At the r2SCAN+rVV10 level, C7H4N3OTl (P-1, #2) shows a m_h* (5° from a*) of 5.3 m₀ and a hole effective mass at 4° from the b axis of 7.3 m₀. At the DFT (r2SCAN) level, PbCeF6 (P2/c, #13) shows an avg. Bader vol. (Pb) of 20.9 Å³, an avg. Bader vol. (Ce) of 14.5 Å³ and an avg. Bader vol. (F) of 14.3 Å³. At the DFT (r2SCAN) level, Rh2CuZn3 (P4/mmm, #123) shows a V/N of 13.0 Å³ per atom. According to hybrid DFT (HSE06), Ba(OH)2·H2O (Pmc2_1, #26) has an electronic part of the relative permittivity (ε_el) of 2.64, a refr. index of 1.62, an optical birefringence of 0.060, an optical reflectivity at photon energies below E_g of 0.057 and an electronic polarizability of 7.00 Å³ per formula unit. As measured, ZnAg (phase not stated) has a resistivity of 6.2 μΩ cm (298 K). At the DFT (PBEsol) level, ZnAg (R-3m) shows a phonon-limited basal-plane resistivity at 300 K of 6.077 uOhm cm, a ρ_ph(300 K) along c of 4.717 uOhm cm, a λ_ep of 0.392 and an electronic mean free path ℓ at 300 K of 16.16 nm. According to r2SCAN-L, Hf3Pd2Al3 (P-62m, #189) (-1% uniaxial strain along [1-100]) has a calculated energy band gap of 0.00 eV. According to OFR2, AgIn (Cmcm, #63) has a density of states within about 0.2 eV of the Fermi energy of 0.323 states/eV per atom. According to r2SCAN+rVV10 with HSE06 band edges, trigonal Sb2Te(0001) on top of orthorhombic Sb2S3(100) (remark: this method failed a lab check: a barrier's change between two metals on one substrate) has a Φ_Bn of 0.68 eV and a Φ_Bp of 1.11 eV. At the DFT (r2SCAN) level, InGaAsBi (P-4m2, #115) (on the lattice of InGaAsSb) shows a lowest Γ-point phonon frequency excluding acoustic modes (imaginary reported as negative) of 23.71 cm⁻¹. At the DFT (PBEsol) level, CaReF6 (R-3, #148) (+1% biaxial strain in the (11-20) plane) shows a (11-20) out-of-plane strain of -0.090 %. Experimentally, Ba2SiO4 (Pnma) has a = 7.513, b = 5.772, c = 10.225 Å (diffraction, on the paper's own axes). According to BEEF-vdW, orthorhombic Ba2SiO4 (Pnma) has a lattice parameter a of 7.581 Å, a b of 5.882 Å and a lattice constant c of 10.417 Å. At the r2SCAN+U+rVV10 level, Ti2I5Br (Amm2) shows an avg. Bader vol. (Ti) of 11.1 Å³, an avg. Bader vol. (I) of 45.6 Å³ and an avg. Bader vol. (Br) of 37.4 Å³. At the DFT (r2SCAN) level, Au4Ga3Sn (Pmm2, #25) shows a reflectance at 450 nm of 78 %, a reflectance at 550 nm of 78 %, a reflectance at 633 nm of 78 % and a reflectance at 650 nm of 78 %. According to DFT (r2SCAN), Sr3PdAu2 (Cmmm, #65) has a worst-axis ρ_0λ of 16.3 ×10⁻¹⁶ Ω m². At the r2SCAN+rVV10 level, an orthorhombic MgSiN2(010)/trigonal SiO2(10-10) junction shows a closest atomic contact across the interface of 1.68 Å. At the DFT (r2SCAN) level, FeRh9Pt2 (P4/mmm, #123) shows an avg. Bader vol. (Fe) of 9.9 Å³, an avg. Bader vol. (Rh) of 14.0 Å³ and an avg. Bader vol. (Pt) of 15.7 Å³. At the PET-OMat-S (machine-learned potential) level, MgSiO3 (Pbca) (+1.5% shear strain between [010] and [001]) shows an energy relative to the unstrained structure of 0.515 meV per atom and a shear stress component of 1.020 GPa. At the DFT (r2SCAN) level, Y3MgAlS7 (P6_3, #173) shows a formation energy per atom of -2.04 eV atom⁻¹. According to r2SCAN+rVV10, OsBr2Cl8 (C2/m) has a net spin moment of 0.00 Bohr magnetons per atom. At the r2SCAN shifted to the HSE06 gap level, NaCaFeH6 (F-43m, #216) shows a threshold energy for direct absorption of 10 per micrometer of 5.41 eV, a direct absorption coefficient at 589 nm of 0.00 per μm and a maximum theoretical PV efficiency for a 0.5-micrometer-thick absorber (direct absorption only) of 0.7 %. At the MACE-MPA-0 (machine-learned potential) level, SrCaAuAs (F-43m, #216) (remark: without LO-TO splitting) shows a highest Γ-point phonon frequency of 144 cm⁻¹. At the DFT (r2SCAN) level, RbLiNpO3 (Cmcm, #63) shows a net magnetization of 0.36 T. According to DFT (r2SCAN), the (111) surface of PaPt5 (F-43m) (ending in Pt over Pt and Pa and, on the other side, ending in 3 Pt over Pa) has a mean surface excess energy per unit area of 1.82 J m-2 and a mean tensile surface stress τ (in-plane average) of 0.2 N/m. According to hybrid DFT (HSE06), Ca2Br3Cl (P-3m1, #164) has a calculated band gap energy E_g of the free-standing monolayer of 6.51 eV. According to r2SCAN+rVV10, K2Pu2SnS6 (C2/m) has a μ_Pu of 4.70 Bohr magnetons and a μ_Sn of 0.04 Bohr magnetons. According to r2SCAN+rVV10, CBrF3 (P2_1/c, #14) has a 44 component of the elastic stiffness tensor in Voigt notation of 3.8 GPa, a 55 component of the elastic stiffness tensor in Voigt notation of 3.3 GPa, a 66 component of the elastic stiffness tensor in Voigt notation of 6.2 GPa, a 15 component of the elastic stiffness tensor in Voigt notation of -0.1 GPa, a 25 component of the elastic stiffness tensor in Voigt notation of -0.9 GPa and a 35 component of the elastic stiffness tensor in Voigt notation of 0.0 GPa. In experiments on MgAlBO4 (Pnma), the density is 3.42 g/cm³ (sinhalite, specific gravity of mineral). According to DFT (r2SCAN), MgAlBO4 (Pnma, #62) has an energy above hull (E_hull) of 0.0 meV per atom, a cohesive energy of 6.29 eV atom⁻¹ and a crystallographic density D_x of 3.46 g cm⁻³. According to r2SCAN+rVV10, C14H14AgN5O3 (P2/c, #13) has a V/N of 9.8 Å³ per atom. At the DFT (r2SCAN) level, ZrGa on diamond(001) shows a specific interfacial energy of 3.74 J m-2. At the DFT (r2SCAN) level, Li3CuP3 (C2/m) shows an ε_1 at 633 nm of 7.9 and an Im(ε) at 633 nm of 4.4. At the r2SCAN+U level, MnGeTeO6 (P312, #149) shows a splitting between the top valence band and the next same-spin band of 0.02 eV. At the DFT (r2SCAN) level, MgCoIn (Pmmm, #47) shows a CIELAB lightness L* of 80, an a* of -2, a CIE b* of 4 and a CIELAB chroma of 4.